DFT results

- Mo2CAl (space group P-6m2): PBEsol electronic density of states near the Fermi level (within about 0.2 eV) 0.579 states/eV per atom, mean Fermi velocity ⟨v<sub>F</sub>⟩ 3.606 10⁵ m/s, G<sub>VRH</sub> 128.8 GPa, polycrystalline Young's modulus (Hill) 324.5 GPa, second-order elastic constant C<sub>11</sub> 371.5 GPa, second-order elastic constant C<sub>12</sub> 186.5 GPa
- Co2FeSi (space group Fm-3m): r²SCAN, quasi-harmonic to first order average linear CTE at 300 K (r2SCAN) 8.1 ×10⁻⁶ K⁻¹, r²SCAN mean coefficient of linear thermal expansion (CLTE) between 300 and 1000 K 8.8 ×10⁻⁶ K⁻¹, r2SCAN Grüneisen parameter γ at 300 K 1.61, constant-volume thermal pressure coefficient at 300 K from the r2SCAN functional 5.37 MPa/K
- hexagonal AlBa<sub>2</sub>F<sub>2</sub>Ge (space group #194): r²SCAN+rVV10 minimum plasma energy over polarizations 0.50 eV, solar absorptance of a flat surface 70 %, quasi-static Q<sub>LSPR</sub> (−ε<sub>1</sub>/ε<sub>2</sub>) at 633 nm 0.00, reflectivity R(λ = 633 nm) 27 %
- rhombohedral LaGaO3 (space group R-3c): PBEsol volume 11.7 Å^3/atom; vs experiment: volume 11.91 Å³/atom (diffraction)
- CdSe (space group Fm-3m): PBE+D3 volume 22.8 Å^3/atom; vs experiment: CdSe (P63mc): volume 28.05 Å³/atom (diffraction)
- hexagonal CdKSn (space group #194): r²SCAN+rVV10 ρ 4.47 g/cc, energy above the lowest-energy combination of other phases 128 meV atom⁻¹, cohesive energy per atom 2.05 eV atom⁻¹, electronic density of states at the Fermi level N(E<sub>F</sub>) 0.45 per eV per atom
- rhombohedral Al4C3 (space group R-3m): PBE (remark: doubtful: it includes the strain energy of another functional's geometry) ΔH<sub>f</sub> -0.14 eV atom⁻¹; vs experiment: formation enthalpy -215.8 kJ/mol, or -0.3195 eV/atom (298 K)
- Li4TcO5 (space group I4/m): HSE06 computed band-gap energy 0.00 eV
- hexagonal CoScTe (space group #186): r2SCAN ρ 7.22 g/cc, energy above the lowest-energy combination of other phases 299 meV atom⁻¹, cohesive energy per atom 4.30 eV atom⁻¹
- tetragonal Mo<sub>2</sub>Ti (space group #139): r2SCAN direction-averaged ρλ 7.767 10⁻¹⁶ Ω m², (ρλ)_ab 6.278 10⁻¹⁶ Ω m², ρλ along the c-axis 14.78 10⁻¹⁶ Ω m², isotropic Poisson ratio (VRH) 0.305, longitudinal sound speed in the polycrystalline material 6.195 km/s, shear sound speed (polycrystalline) 3.284 km/s
- orthorhombic Ba<sub>3</sub>GeTe (space group #62): r2SCAN ρ 4.87 g/cc, energy above the lowest-energy combination of other phases 107 meV atom⁻¹, cohesive energy per atom 3.58 eV atom⁻¹, electronic density of states at the Fermi level N(E<sub>F</sub>) 0.11 per eV per atom
- O-form O<sub>5</sub>P<sub>2</sub>: DD-r²SCANH computed band-gap energy 10.47 eV; vs experiment: O5P2 (amorphous): optical gap 8.6 eV (UV absorption edge)
- triclinic Br<sub>7</sub>FeTe (space group #1): r²SCAN+rVV10 volume 32.7 Å^3/atom; vs experiment: volume 33.42 Å³/atom (diffraction)
- Ni3AlO3N (space group Pm-3m): r2SCAN computed band-gap energy 0.37 eV
- trigonal N<sub>2</sub>SiW (space group #156), same cell size and shape as WAlN<sub>2</sub>: PBE computed band-gap energy 0.00 eV
- SrCdPF (space group P4/nmm): r2SCAN ρ 5.13 g/cc, cohesive energy per atom 3.80 eV atom⁻¹